Simulation summary

Zn2PtNi (space group I4/mmm) by r²SCAN -> bulk modulus K 182 GPa
Zn4Rh5Fe (space group P4/mmm) by r²SCAN -> bulk modulus K 200 GPa
GeP2S6 (space group R3) by r²SCAN+rVV10 -> bulk modulus K 28 GPa
Hf2Cu2In2SeS5 (space group Pm) by PET-OMat-S (machine-learned potential) -> bulk modulus K 38 GPa
Zr5S8 (space group R-3m) by r²SCAN -> bulk modulus K 76 GPa
pyrochlore lead metastannate by r²SCAN -> bulk modulus K 137 GPa
Cd2AgCuBa2S5 (space group Cm) by GGA-PBEsol -> bulk modulus K 48 GPa
scacchite (manganese dichloride) by r²SCAN+U+rVV10 -> bulk modulus K 24 GPa; vs measured: bulk modulus = 17.8 GPa
BaMgP2O7 (barium magnesium pyrophosphate) (space group P21/c) by r²SCAN -> bulk modulus K 64 GPa
layered perovskite TiLaNaO4 by r²SCAN -> bulk modulus K 123 GPa
Ag3CrS4 (space group P-43m) by HSE (remark: doubtful) -> bulk modulus K 23 GPa
Cu2AgMo (space group Pmm2) by GGA-PBEsol -> bulk modulus K 175 GPa
C3H5CdNO2S (space group P212121) by r²SCAN+rVV10 -> bulk modulus K 36 GPa
ZnSiSb2 (space group I-42d) by r²SCAN+rVV10 -> bulk modulus K 60 GPa
InGeAs (space group Imm2) by r²SCAN+rVV10 -> bulk modulus K 61 GPa
CrB4 (chromium tetraboride) (space group Immm) by HSE -> bulk modulus K 301 GPa; vs measured: CrB4 (Pnnm): bulk modulus = 230 GPa (powder, high-pressure X-ray diffraction)